Computed values

## C1 Er1 Fe1 in P42/mmc, #131
r2SCAN results
bulk modulus: 124 GPa

## trigonal hafnium molybdate in P-31c, #163
r²SCAN+rVV10 results
bulk modulus: 35 GPa

## Ag2 Ba1 In1 Te4 in I-42m, #121
r²SCAN+rVV10 results
bulk modulus: 38 GPa

## Cr1 F6 Ga1 in P312, #149
r²SCAN+U results
bulk modulus: 90 GPa

## Rh1 Sc2 Zr1 in Imm2, #44
r2SCAN results
bulk modulus: 90 GPa

## Al1 Mg2 Y3 in P-3m1, #164, constrained to the Mg2Y3In lattice
PBEsol results
bulk modulus: 45 GPa

## CsTlSn2S3 in C2
r²SCAN+rVV10 results
bulk modulus: 18 GPa

## Ca1 Fe2 O6 Y1 in Pmn21, #31
r²SCAN+U results
bulk modulus: 168 GPa

## NiAs-type magnesium sulfide
PBEsol results
bulk modulus: 78 GPa
experiment: MgS (Fm-3m): bulk modulus = 78.9 GPa (powder, high-pressure equation of state)

## Bi15 Cl15 O16 Po2 in P4mm, #99
r²SCAN+rVV10 results
bulk modulus: 52 GPa

## O12 Sc6 Te1 in R-3, #148
r2SCAN results
bulk modulus: 178 GPa

## gold(III) oxide (Au2O3) in Fdd2, #43
PBEsol results
bulk modulus: 99 GPa